First-principles data

Q: What does r2SCAN give for CoFeBi₂O₈ (Cmmm)?
A: The volume is 11.6 Å³/atom.

Measurements on unstrained MgCu2SiS4 (Pmn21) find a volume of 18.83 Å³/atom (293 K, diffraction).
Q: What does PBEsol give for wurtzite-stannite MgCu₂SiS₄ (-2.4% biaxial strain in the (010) plane)?
A: The volume is 17.9 Å³/atom.

In the lab, Cs2CuCl4 (Pnma) shows a volume of 32.86 Å³/atom (diffraction).
Task: estimate the vdW-DF3-opt2 result for cesium tetrachlorocuprate (Pnma).
Answer: volume 31.4 Å³/atom

Q: What does r2SCAN give for RbAu₃Ge (R3m)?
A: The volume is 24.7 Å³/atom.

Q: What does r²SCAN+rVV10 give for PtSnSe (P2₁3)?
A: The volume is 20.8 Å³/atom.

Task: estimate the r2SCAN result for Ag₂PdO₃ (R32).
Answer: volume 13.4 Å³/atom

Task: estimate the r2SCAN result for Au2CdZn (P4/mmm) (started as Cmmm).
Answer: volume 17.4 Å³/atom

Q: What does PBEsol give for Ni₄Cu₂Ag₂In₃Sn (Imm2)?
A: The volume is 17.0 Å³/atom.

Q: What does optB88-vdW give for MgSnSSe (C2/m)?
A: The volume is 23.5 Å³/atom.

Task: estimate the optB88-vdW result for RuNiCuAl3 (P4mm).
Answer: volume 13.2 Å³/atom

Q: What does r2SCAN give for VWZn (P3m1) (+1% biaxial strain in the (11-20) plane)?
A: The volume is 14.5 Å³/atom.

Experimentally, BiCu3O2(SeO3)2Cl (Pmmn) has a volume of 14.73 Å³/atom (diffraction).
Q: What does PBE give for BiCu₃O₂(SeO₃)₂Cl (Pmmn)?
A: The volume is 15.6 Å³/atom.

Q: What does HSE06 give for In3AlO6 (R-3)?
A: The volume is 11.8 Å³/atom.

As measured, Na2Ca3Al2F14 (I213) has a volume of 12.85 Å³/atom (diffraction).
Q: What does r2SCAN give for verneite (Na₂Ca₃Al₂F₁₄)?
A: The volume is 12.6 Å³/atom.

Task: estimate the HSE06 result for Ca3Ni7Ge2 (R-3m).
Answer: volume 15.2 Å³/atom

Task: estimate the r2SCAN result for Yb2YTaO7 (Cmcm).
Answer: volume 12.8 Å³/atom